{"formula": "PdNiSn", "sg": "P4/nmm", "xc": "LDA", "remark": "doubtful: it includes the strain energy of another functional's geometry", "enthalpy of formation [eV atom⁻¹]": -0.35}
{"formula": "TiW2CrN4", "sg": "#156", "case": "P3m1-ordered, unlike-pair fraction 14%", "xc": "PET-OMat-S (machine-learned potential)", "enthalpy of formation [eV atom⁻¹]": -0.71}
{"formula": "γ-TiAl", "observed": "formation enthalpy = -72.7 kJ/mol, or -0.377 eV per atom", "xc": "LAK", "enthalpy of formation [eV atom⁻¹]": -0.46}
{"formula": "MgAgAs-type ScAuSn", "xc": "r²SCAN", "enthalpy of formation [eV atom⁻¹]": -0.85}
{"formula": "Ga4As3Bi", "sg": "#215", "xc": "GAM", "enthalpy of formation [eV atom⁻¹]": -0.17}
{"formula": "Zr2TeSe6", "sg": "#12", "xc": "PBEsol", "enthalpy of formation [eV atom⁻¹]": -0.89}
{"formula": "Cs2Hg3I8", "sg": "#8", "xc": "revPBE+D3", "remark": "it relaxed far from the starting structure", "enthalpy of formation [eV atom⁻¹]": -0.67}
{"formula": "iron pyrite (FeS2)", "observed": "formation enthalpy = -172 kJ/mol (pyrite, 298 K)", "xc": "r²SCAN", "enthalpy of formation [eV atom⁻¹]": -0.51}
{"formula": "Sn5S2Se4Te4", "sg": "P3m1", "xc": "rev-vdW-DF2", "enthalpy of formation [eV atom⁻¹]": -0.24}
{"formula": "BeMnS2", "sg": "#122", "xc": "r²SCAN", "enthalpy of formation [eV atom⁻¹]": -1.15}
{"formula": "Ca6Tc2N6H", "sg": "#148", "xc": "r²SCAN", "enthalpy of formation [eV atom⁻¹]": -1.01}
{"formula": "Mg2PbGeSb4", "sg": "#82", "xc": "r²SCAN", "enthalpy of formation [eV atom⁻¹]": -0.13}
{"formula": "alpha-SnS", "sg": "#62", "observed": "formation enthalpy = -100 kJ/mol, or -0.518 eV/atom (298 K)", "xc": "PBE+D3", "enthalpy of formation [eV atom⁻¹]": -0.53}
{"formula": "CaCdP2O7", "sg": "#2", "xc": "r²SCAN", "enthalpy of formation [eV atom⁻¹]": -2.58}
{"formula": "Pt12GaSn3", "sg": "#123", "xc": "r²SCAN", "enthalpy of formation [eV atom⁻¹]": -0.41}
{"formula": "Li2PbNpBr8", "sg": "#2", "xc": "r²SCAN+U", "enthalpy of formation [eV atom⁻¹]": -1.50}
{"formula": "CaCu4Au3O12", "sg": "#204", "xc": "r²SCAN", "enthalpy of formation [eV atom⁻¹]": -0.71}
{"formula": "LuZrZn6", "sg": "#187", "xc": "r²SCAN", "enthalpy of formation [eV atom⁻¹]": -0.31}
{"formula": "CaCo2Ga2", "sg": "#139", "xc": "r²SCAN", "enthalpy of formation [eV atom⁻¹]": -0.19}
{"formula": "FeAuF6", "sg": "R-3", "xc": "r²SCAN+U", "enthalpy of formation [eV atom⁻¹]": -1.81}
{"formula": "NaLiZrSe3", "sg": "#11", "xc": "r²SCAN", "enthalpy of formation [eV atom⁻¹]": -1.52}
{"formula": "KAgO", "sg": "P4/nmm", "xc": "r²SCAN", "enthalpy of formation [eV atom⁻¹]": -0.60}
{"formula": "Sr3Ge3Si", "sg": "#12", "xc": "r²SCAN", "enthalpy of formation [eV atom⁻¹]": -0.55}
{"formula": "NaTl2GaF6", "sg": "#225", "xc": "r²SCAN", "enthalpy of formation [eV atom⁻¹]": -2.62}